Simulation summary

Compound	Space group	System	Functional	Atomic volume [Å³ per atom]	measured
SnBrI3	P21	at 3 GPa	rVV10	35.9	-
cesium magnesium tin selenide (Cs2MgSn3Se8)	P212121, no. 19	-	rVV10	33.8	volume = 33.29 Å³/atom (293 K, diffraction)
TiMoSi2C4	P3m1, no. 156	-	optB88-vdW	11.8	-
yttrium hafnium oxide (Y2HfO5)	Cmcm, no. 63	-	r2SCAN	15.5	-
scandium dioxide	C2/m, no. 12	-	r2SCAN	10.5	-
BaSr5TiRu3SbO18	R3, no. 146	-	r2SCAN	12.8	-
W3Mo intermetallic	P4/mmm, no. 123	-	r2SCAN	15.8	-
magnesium rhodium antimonide (Mg2RhSb)	F-43m, no. 216	-	r2SCAN	17.9	-
ScIn2Se4	R-3m	-	rev-vdW-DF2	27.7	-
BaIr2Ni	R-3m	-	PBEsol	22.5	-
vanadium(III) sulfide	R-3c, no. 167	-	HSE06	15.0	-
sulfur	P3221, no. 154	-	HSE06+D3	26.8	S (Fddd): volume = 25.32 Å³/atom (diffraction)
lanthanum rhodium phosphide (LaRh5P3)	Cmcm, no. 63	-	r2SCAN	15.8	-
CuNi3Au3In3	P3m1	-	SevenNet-l3i5 (machine-learned potential)	17.5	-
Cs2LiRhF6	P-3m1	-1% uniaxial strain along [11-20]	PET-MAD-S 1.6 (machine-learned potential)	17.1	-
silver chromate	Fddd, no. 70	-	r2SCAN	13.8	Ag2CrO4 (Pnma): volume = 13.99 Å³/atom (diffraction)
lanthanum zirconium nitride (LaZrN2)	P4/mmm, no. 123	-	r2SCAN	15.2	-
NiPtPd8Bi2	C2/m	-	MACE-MPA-0 (machine-learned potential)	16.5	-
sodium lanthanum mercury bromide (NaLaHgBr6)	P312, no. 149	at a pressure of 1 GPa	LAK	32.5	-
Hf3ZrSi2	Fmm2	-	r2SCAN	18.8	-
plutonium palladium carbide (PuPd3C)	Pm-3m, no. 221	-	MS-PBEl	15.7	-
Sn5O2(PO4)2	P-1, no. 2	-	r2SCAN	17.5	-
B1 neptunium monosulfide	-	-	LDA	19.2	-
calcium palladium germanide (Ca2Pd4Ge3)	Cmce, no. 64	-	r2SCAN	18.0	-